Calculated properties

When BaCuScSe<sub>2</sub>Te (Cmcm) is calculated with HSE06 + spin-orbit coupling, the thermopower S (undoped, a direction, 600 K) is 142 uV/K, the thermopower S (undoped, a direction, 900 K) is 58 uV/K, the intrinsic S<sub>bb</sub>(600 K) is -389 uV/K, the intrinsic S<sub>bb</sub>(900 K) is -349 uV/K, the undoped c-axis Seebeck coefficient at 600 K is 448 uV/K and the undoped c-axis Seebeck coefficient at 900 K is 335 uV/K.
We ran DFT (r2SCAN) on Fe<sub>3</sub>Pt (Pmmm) and found that its interband contribution to ε<sub>2</sub> at 0.5 eV is 54, its interband contribution to ε<sub>2</sub> at 0.75 eV is 38, its interband contribution to ε<sub>2</sub> at 1 eV is 27, its interband contribution to ε<sub>2</sub> at 1.25 eV is 25, its interband contribution to ε<sub>2</sub> at 1.5 eV is 24 and its interband contribution to ε<sub>2</sub> at 2 eV is 22.
We ran r²SCAN+rVV10 on C8H8N8S2Zn (P-1) and found that its hole mass along an axis tilted 11° from [101] is 13 m₀, its hole mass along an axis tilted 15° from [11−1] is 17 m₀ and its hole mass along an axis tilted 23° from [1−1−1] is 48 m₀.
When MgAuAl3 (I4mm) is calculated with DFT (r2SCAN), the elastic shear modulus is 36.8 GPa, the Young's modulus E is 95.7 GPa, the lateral contraction ratio ν is 0.30, the ρ is 5.36 g/cm3, the bulk modulus B is 79.5 GPa and the universal anisotropy index (5G_V/G<sub>R</sub> + K<sub>V</sub>/K<sub>R</sub> − 6) is 0.81.
When I<sub>2</sub>SbSc<sub>2</sub> (P-3m1) is calculated with r²SCAN, from the optical spectrum, the free-carrier plasma frequency ω<sub>p</sub> is 2.72 eV.
When GaNi<sub>2</sub>Pd (P4/mmm) is calculated with DFT (r2SCAN), the net magnetic moment μ is 0.23 μB per atom.
We ran r²SCAN+rVV10 on CuC10N3H9Cl2 (C2) and found that its effective electron mass at 13° to the ab-plane normal is 14 m₀, its electron effective mass along b is 21 m₀ and its electron effective mass in a direction tilted 13 degrees from the a axis is 24 m₀.
We ran DFT (r2SCAN) on GeO<sub>2</sub>Y<sub>3</sub> (Immm) and found that its 2p-projected electron count per O site in the occupied bands is 4.9 and its occupied O 2p band centre relative to E<sub>F</sub> is -5.80 eV.
We ran DFT (r2SCAN) on Al<sub>2</sub>O<sub>7</sub>Sb<sub>2</sub>Sr (R32) and found that its Frohlich constant for electrons is 3.46, its electron polaron binding energy is 173 meV, its valence-band Fröhlich constant is 4.61, its binding energy E<sub>pol</sub> of a hole polaron is 236 meV and its effective LO phonon energy ħω_LO is 48 meV.
When fluorite titania (Fm-3m) is calculated with GFN1-xTB (tight binding), the cell volume per atom is 9.0 Å^3/atom. In the lab, TiO2 (P42/mnm) shows a volume of 10.39 Å³/atom (300 K, diffraction).
When Al<sub>6</sub>GaN<sub>8</sub>Sc (P3m1) is calculated with DD-RSH-CAM, the computed E<sub>g</sub> is 4.87 eV.
When chalcopyrite zinc germanium arsenide is calculated with r²SCAN + spin-orbit coupling (remark: The undoped crystal's own electrons and holes change the coefficient by 10 μV/K or more up to 10¹⁹ per cm³ at 900 K, and the second set's often at heavier doping and lower temperature too. Those values hang on the gap, and on giving electrons and holes the same relaxation time. r2SCAN usually makes a gap too narrow. HSE06 gives these bands a gap of 0.96 eV), the undoped thermopower S at 300 K with relaxation time inversely proportional to the DOS is -889 uV/K, the undoped thermopower S at 600 K with relaxation time inversely proportional to the DOS is -436 uV/K and the undoped thermopower S at 900 K with relaxation time inversely proportional to the DOS is -294 uV/K.
When Ba<sub>2</sub>InPt (Amm2) is calculated with DFT (r2SCAN), the N(E<sub>F</sub>) with SOC is 0.89 per eV per atom.
We ran DFT (r2SCAN) on C<sub>2</sub>Nb<sub>4</sub>PSn (P-6m2) and found that its ⟨ε<sub>2</sub>^inter⟩ (800–2500 nm) is 37.
When BiInSb<sub>2</sub>Te<sub>6</sub> (C2) (C2 ordering, 58% unlike pairs) is calculated with hybrid DFT (HSE06), the near-Fermi-level density of states (DOS, window half-width ≈ 0.4 eV) is 0.357 states/eV per atom.
When the Hf–O complex (Hf<sub>Si</sub>–O<sub>i</sub>) in β-silicon nitride (P6<sub>3</sub>/m) is calculated with hybrid DFT (HSE06) (remark: shallow levels aren't counted), the highest stable charge state is 0 e and the most negative thermodynamically stable charge state is -2 e.
When BeBr<sub>4</sub>Rb<sub>2</sub> (P2<sub>1</sub>/m) is calculated with r²SCAN + spin-orbit coupling, the r2SCAN band gap with spin-orbit coupling is 5.17 eV.
We ran r²SCAN+U+rVV10 on NaTlNiCl6 (P-31c) and found that its net magnetic moment μ is 0.22 μB per atom.
When Mg5In2 (Ibam) is calculated with DFT (r2SCAN), the unscreened Drude plasma energy is 5.26 eV, the minimum unscreened plasma energy over polarizations is 5.04 eV, the lowest plasmon energy ħω_pl is 11.49 eV, the plasmonic FOM (−Re ε/Im ε) at 633 nm is 0.93, the solar energy absorption of an opaque layer is 25 % and the visible light transmission (VLT) through a 10 nm film is 12 %.
We ran r²SCAN+U on Au<sub>2</sub>CrO<sub>6</sub>Pt (Pc) and found that its ρ is 9.94 g/cm3, its energy relative to competing phases is 27 meV/atom and its density of states at the Fermi energy is 0.25 per eV per atom.
We ran DFT (LDA) on InAg2Sb (P21/m) and found that its near-Fermi-level density of states (DOS, window half-width ≈ 0.2 eV) is 0.370 states/eV per atom.
When Hf<sub>2</sub>Se<sub>3</sub> (R-3) is calculated with PET-MAD-S 1.6 (machine-learned potential), the cell volume per atom is 23.0 Å^3/atom.
We ran r²SCAN+rVV10 on NiS(02-21) on BaZnF<sub>4</sub>(010) and found that its smallest cross-interface atomic separation is 2.24 Å and its interfacial dipole shift is 0.453 eV.
We ran r²SCAN + spin-orbit coupling on RbS<sub>5</sub>SiTa (P-1) and found that its spin-orbit-induced spin splitting in the valence band is 0.00 meV, its coefficient α of the SOC-induced valence-band spin splitting is 0.00 eV Å, its conduction-band spin splitting Δ<sub>c</sub> is 0.00 meV and its spin-splitting coefficient α<sub>CB</sub> is 0.00 eV Å.
When BPSi<sub>2</sub> (I-42d) is calculated with DFT (r2SCAN), the CBM effective mass is 0.32 m₀.
We ran DFT (r2SCAN) on B<sub>2</sub>C<sub>2</sub>Mg (Pnnm) and found that its cell volume per atom is 9.2 Å^3/atom.
When Zn5In2Te8 (I-4m2) is calculated with r²SCAN+rVV10, the energy offset between the first and second valence bands is 0.01 eV.
We ran r²SCAN+rVV10 on boron carbide (C2) (partner: Ag(001)) and found that its DFT (r2SCAN+rVV10) work of adhesion to the silver (001) surface is 2.18 J/m², its adhesion-to-cohesion ratio for contact with silver (001) at the r²SCAN-rVV10 level is 0.86 and its r2SCAN+rVV10 interfacial energy with Ag(001) is 2.73 J/m².
When As<sub>4</sub>TeY<sub>5</sub> (C2/m) is calculated with r²SCAN+rVV10, the occupied Te 5s band centre relative to E<sub>F</sub> is -12.50 eV, the 5p-projected electron count per Te site in the occupied bands is 4.5 and the occupied Te 5p band centre relative to E<sub>F</sub> is -4.10 eV.
When FePtRu (I4mm) is calculated with DFT (r2SCAN) (remark: not the ground state; doubtful), the near-Fermi-level density of states (DOS, window half-width ≈ 0.4 eV) is 1.003 states/eV per atom, the spin polarization P close to the Fermi level is 1.14 % and the largest atomic spin magnetic moment is 3.031 μB.
We ran DFT (r2SCAN) on C<sub>3</sub>Ga<sub>2</sub>V<sub>5</sub> (R-3m) and found that its DOS(E<sub>F</sub>) is 0.51 per eV per atom.
When Au<sub>6</sub>Ba<sub>2</sub>Si<sub>3</sub> (P-62m) is calculated with DFT (r2SCAN), the bulk modulus K is 76 GPa.